Computed values

According to HSE06 hybrid DFT, BaCu<sub>2</sub>GeS<sub>4</sub> (space group P3<sub>1</sub>21) (at the r2SCAN geometry) has a calculated bandgap of 2.39 eV. Experimentally, BaCu2GeS4 (P3121) has a band gap of 2.49 eV (UV-vis diffuse reflectance).
At the r2SCAN meta-GGA level, vanadium tungsten boride (VWB<sub>3</sub>) (space group Cmcm) shows a calculated bandgap of 0.00 eV.
At the HSE06+D3 level, C<sub>4</sub>H<sub>12</sub>Cl<sub>6</sub>O<sub>4</sub>Ta<sub>2</sub> (space group P-1) shows a calculated bandgap of 4.59 eV.
According to r2SCAN meta-GGA, SrAg<sub>2</sub>BSe<sub>4</sub> (space group I222) has a calculated bandgap of 0.00 eV.
According to r2SCAN+U, Ba2CuMn2F14 (space group C2/c) has a calculated bandgap of 1.40 eV.
According to HSE06 hybrid DFT, Rb<sub>2</sub>USb<sub>3</sub>O<sub>12</sub> (space group R-3m) has a calculated bandgap of 0.06 eV.
According to r2SCAN+rVV10, palladium tantalum oxide (PdTa<sub>2</sub>O<sub>7</sub>) (space group Pnma) has a calculated bandgap of 0.85 eV.
At the HSE06 hybrid DFT level, Sr3(SeO3)2Cl2 (space group C2) shows a calculated bandgap of 5.69 eV.
According to HSE06 hybrid DFT, a randomly substituted solid solution of Ca<sub>x</sub>Y<sub>1−x</sub>VO<sub>3</sub> (x = 0.25) (space group Pnma) (remark: One of its two starts of the spins gave no result, and may have been far lower, so its energies are only upper limits) has a calculated bandgap of 1.64 eV.
At the r2SCAN0 level, lithium ytterbium erbium fluoride (Li<sub>2</sub>YbErF<sub>8</sub>) (space group I-4) (remark: 4f levels left out) shows a calculated bandgap of 10.19 eV.
At the SOGGA level, W2MnPtNi2 (space group P4mm) (+1.6% biaxial strain in the (100) plane) shows a calculated bandgap of 0.00 eV.
According to r2SCAN meta-GGA, La2ZnAl3 (space group R-3m) has a calculated bandgap of 0.00 eV.
According to HSE06 hybrid DFT, (H<sub>3</sub>O)Al(H<sub>5</sub>O<sub>2</sub>)F<sub>5</sub>·2H<sub>2</sub>O (space group Pc) has a calculated bandgap of 8.48 eV.
At the HISS level, the Al-La-Sn compound AlLaSn (space group I4/mmm) shows a calculated bandgap of 0.00 eV.
According to HSE06 hybrid DFT, tantalum telluride (TaTe<sub>3</sub>) (space group P2<sub>1</sub>/m) has a calculated bandgap of 0.00 eV.
At the HSE06 hybrid DFT level, barium manganese niobium oxide (Ba<sub>2</sub>MnNbO<sub>6</sub>) (space group I4/mmm) shows a calculated bandgap of 2.47 eV.
According to DFT (PBEsol), silver platinum germanide (AgPt<sub>7</sub>Ge<sub>2</sub>) (space group Cm) has a calculated bandgap of 0.00 eV.
At the DD-r2SCANH level, cesium dysprosium oxide (CsDyO<sub>2</sub>) (space group P6<sub>3</sub>/mmc) (remark: 4f levels left out) shows a calculated bandgap of 5.32 eV.
At the HSE06 hybrid DFT level, bismuth uranium titanium oxide (BiUTiO<sub>6</sub>) (space group P-31c) shows a calculated bandgap of 3.00 eV.
According to HSE06 hybrid DFT, ZnIn<sub>16</sub>Al<sub>14</sub>SiP<sub>32</sub> (space group P1) has a calculated bandgap of 2.24 eV.
According to B1WC, lanthanum palladium phosphide (LaPdP) (space group F-43m) has a calculated bandgap of 1.32 eV.
According to HSE06 hybrid DFT, cubic AlAs (ε<sub>biax</sub> = +1% in the (111) plane, all other strains zero) has a calculated bandgap of 2.10 eV. When unstrained AlAs (F-43m) is measured, the band gap is 2.17 eV (298 K).
According to r2SCAN meta-GGA, anti-CdI2-type Ti<sub>2</sub>O has a calculated bandgap of 0.00 eV.
At the r2SCAN meta-GGA level, Tb2TiO5 (space group Pnma) (remark: 4f levels left out) shows a calculated bandgap of 3.88 eV.
At the HSE06 hybrid DFT level, luzonite-type In<sub>0.25</sub>Ga<sub>0.75</sub>P shows a calculated bandgap of 2.05 eV.
At the HSE06 hybrid DFT level, mercury indium tin bromide (HgIn<sub>2</sub>SnBr<sub>4</sub>) (space group C2/m) shows a calculated bandgap of 1.22 eV.
At the HSE06 hybrid DFT level, AlSiAsSe (space group P3m1) shows a calculated bandgap of 1.51 eV.
According to HSE06 hybrid DFT, a (110)-oriented surface of ordered InSe<sub>0.5</sub>S<sub>0.5</sub> (space group Pmn2<sub>1</sub>) (t<sub>film</sub> = 3.8 Å) has a calculated bandgap of 1.63 eV.
At the BEEF-vdW level, the Ru-Co compound RuCo<sub>6</sub> (space group C2/m) (+1% biaxial strain parallel to (100)) shows a calculated bandgap of 0.00 eV.
At the r2SCAN meta-GGA level, the Sc-Zr-Au compound ScZrAu<sub>6</sub> (space group Pmm2) shows a calculated bandgap of 0.00 eV.
According to HSE06 hybrid DFT, the Mn-Pd compound MnPd<sub>5</sub> (space group P-62m) (remark: not the ground state) has a calculated bandgap of 0.00 eV.
At the r2SCAN meta-GGA level, yttrium rhodium boride (YRh<sub>3</sub>B<sub>2</sub>) (space group P6/mmm) shows a calculated bandgap of 0.00 eV.